Compound, Space group, Case, Functional, Remark, Computed E_g [eV], lab value
NiWO4, P2/c, -, hybrid DFT (HSE06), -, 4.07, band gap = 2.97 eV (wolframite)
CoC2N2S2, "C2/m, #12", at 1 GPa, hybrid DFT (HSE06), -, 2.68, "CoC2N2S2 (C2/m) at ambient pressure: band gap = 3.2 eV (powder, diffuse reflectance)"
InHBr, Immm, -, HISS, -, 2.14, -
NpPtCsS3, "Cmcm, #63", -, hybrid DFT (HSE06), -, 0.00, -
ScF3, "P6/mmm, #191", -, r2SCAN+rVV10, -, 7.02, -
Ba(ClO3)2·H2O, "C2/c, #15", -, DFT (r2SCAN), -, 5.81, -
ScAlN2, R-3m, +2.25% shear strain between [1-100] and [11-20], hybrid DFT (HSE06), -, 1.86, -
TmDy2Rb3S6, "C2/m, #12", -, hybrid DFT (HSE06), 4f levels left out, 3.21, -
C12H8O2S, "P2_1, #4", -, hybrid DFT (HSE06), -, 4.03, -
Mg4Hg3Se7, "R3, #146", -, hybrid DFT (HSE06), -, 1.80, -
Sr4GeSi3, Pmm2, -, hybrid DFT (HSE06), -, 0.00, -
ZnCuBa, "C2/m, #12", -, DFT (r2SCAN), -, 0.00, -
Mn2Ba3O5, "Immm, #71", on the lattice of Ba3Cu2O5, DFT-PBEsol, -, 0.00, -
ordered Nb2MoSi1.5Ge0.5, "Amm2, #38", -, HISS, -, 0.00, -
TcTl2BrCl6, "P1, #1", -, r2SCAN+rVV10, -, 0.56, -
Mo3SeCl7, "Cm, #8", -, hybrid DFT (HSE06), -, 2.19, -
ZnAgSrBa, "Amm2, #38", -, DFT (r2SCAN), -, 0.00, -
TiBa3As4, "Pnma, #62", -, hybrid DFT (HSE06), -, 1.03, -
Ni3Al4O9, Cm, -, hybrid DFT (HSE06), -, 4.84, -
CaNbVO6, Cm, -, TASK, -, 3.16, -
SrCdO2, P3121, -, PBEsol0+SOC, -, 3.55, -
PaSc2Rb2Se6, "C2/m, #12", -, hybrid DFT (HSE06), -, 1.85, -
fluorite-type SrCl2, "Fm-3m, #225", +1.2% biaxial strain in the (111) plane, HSE03, -, 6.31, unstrained SrCl2 (Fm-3m): band gap = 7.5 eV (Cl K and L2)
AuCuF5, "P-1, #2", -, hybrid DFT (HSE06), -, 3.18, -
NaGa3O2F6, P-3m1, -, hybrid DFT (HSE06), -, 6.27, -
ZnGaAlS4, I-4, -, GW (G0W0@r2SCAN), -, 4.61, -
Ga3Al2N3As2, "C2, #5", -, hybrid DFT (HSE06), -, 2.03, -
Ru2CuAl, P4/mmm, -, r2SCAN-L, -, 0.00, -
CdPb3Te4, "C2/m, #12", -, DFT (LDA), doubtful: the gap is so narrow that the bands may be crossed or inverted, 0.08, -
SnZnAgNaS4, "I-4, #82", -, hybrid DFT (HSE06), -, 2.09, -
MnNa2Ge2Se6, "I4/mcm, #140", -, B3LYP, -, 2.82, "optical gap = 1.93 eV (an indirect gap, at an unstated temperature, by UV-vis-NIR spectroscopy)"
Ca5PdAg4, P4/mmm, -, HISS, -, 0.00, -